Simulation summary

AuCs2IF8 (No. 71) by r2SCAN -> net spin moment 0.00 Bohr magnetons per atom
2H-NbLiS2 (No. 194) by HSE06 -> calculated bandgap energy 1.14 eV
PbLi2F6 (No. 150) by HSEsol -> calculated lowest direct bandgap 5.75 eV, bandgap calculated with spin–orbit coupling (SOC) 5.76 eV, ρ_calc 5.28 g/cm^3, formation energy with respect to competing phases 40 meV per atom
rhombohedral AlLaO3, at 4.5 GPa by PET-OMAD-S (machine-learned potential) -> volume 10.7 A^3/atom [measured: AlLaO3 (R-3c) at ambient pressure: volume 10.85 Å³/atom (diffraction)]
Pt2Pd2HgS5 (No. 15) by r2SCAN+rVV10 -> enthalpy of formation -0.43 eV per atom
diamond cubic Si (No. 227), at 8 GPa by PBEsol -> Voigt-Reuss-Hill Poisson ratio ν_VRH 0.287, vL (polycrystal) 9.145 km s⁻¹, transverse sound velocity vt of the polycrystalline aggregate 4.996 km s⁻¹, θD^el 625.8 K [measured: Si (Fd-3m) at ambient pressure: transverse speed of sound 5.4 km/s, Debye temperature 645 K (compiled low-temperature limit); Si (cubic, Fd-3m) at ambient pressure: longitudinal speed of sound 8.98 km/s (0 K); Si (diamond, Fd-3m) at ambient pressure: Poisson's ratio 0.22 (single crystal)]
CuAu-I Ga0.5Al0.5As by PBEsol -> lattice constant a 4.010 angstrom, lattice parameter c 5.663 angstrom, ρ_calc 4.496 g/cm^3, mean NN distance 2.454 angstrom, min. As–1NN distance 2.453 angstrom, maximum first-shell bond length around arsenic 2.456 angstrom
BiSb3Se2Te4 (No. 8), two-dimensional crystal, 2 layers thick by PET-MAD-S 1.6+D3(BJ) (machine-learned potential) -> cleaving energy 0.35 J/m^2
TiKO2F (No. 51) by HSE06 -> calculated lowest direct bandgap 3.76 eV
ThRhI (No. 129) by r2SCAN+rVV10 -> enthalpy of formation -1.04 eV per atom
RbS (Pbam) by r2SCAN+rVV10 -> net spin moment 0.00 Bohr magnetons per atom
α-CsCl (Pm-3m), at 1 GPa by LDA -> static dielectric constant 6.8 [measured: CsCl (Pm-3m) at ambient pressure: static permittivity 7.2 (table mostly at 300 K)]